trigonal Sn₃GeS₂Se₆ [P3m1, No. 156] ((0001)-plane biaxial strain: +0.8%) was studied in DFT-r2SCAN, where its theoretical bandgap equals 0.4 eV.
Ba2AcMoO6 [P21/c] was studied in DFT-HSE06, where its theoretical bandgap equals 1.3 eV.
Within DFT-r2SCAN, orthorhombic CaAuInGa [Cmc2₁, No. 36] is found to have a theoretical bandgap of 0.0 eV.
Within DFT-HSE06, FrYS4 [P4/nbm] is found to have a theoretical bandgap of 2.0 eV.
Experimentally, BaO (Fm-3m) has a band gap of 4.0 eV (rocksalt). rocksalt barium oxide was studied in DFT-HSE06, where its theoretical bandgap equals 3.3 eV.
When Sb2Te2Se (R-3m) is measured, the band gap is 0.34 eV (296 K, optical transmission). tetradymite-type Sb₂Te₂Se [R-3m, No. 166] was studied in DFT-HSE06 (remark: without spin-orbit coupling), where its theoretical bandgap equals 0.4 eV.
trigonal CsPbTlCl₆ [P312, No. 149] was studied in DFT-HSE06, where its theoretical bandgap equals 3.1 eV.
Within DFT-HSE06, tetragonal TlSrLaCuO₅ [P4mm, No. 99] is found to have a theoretical bandgap of 1.7 eV.
Within optB88-vdW, orthorhombic MgMn₂NAs [Cmcm, No. 63] is found to have a theoretical bandgap of 0.0 eV.
cubic Ca₆PtO₈ [Fm-3m, No. 225] was studied in WC, where its theoretical bandgap equals 1.9 eV.
Na4Y3ScO8 [R-3m] was studied in DFT-r2SCAN, where its theoretical bandgap equals 4.8 eV.
triclinic Zr₂Ta₂Pt₄SiGe₃ [P1, No. 1] (SL with (m, n) = (2, 2)) was studied in BEEF-vdW, where its theoretical bandgap equals 0.0 eV.
tetragonal RbLiZn₂O₃ [P4₂/mnm, No. 136] was studied in GW (G0W0 from r²SCAN), where its theoretical bandgap equals 4.4 eV.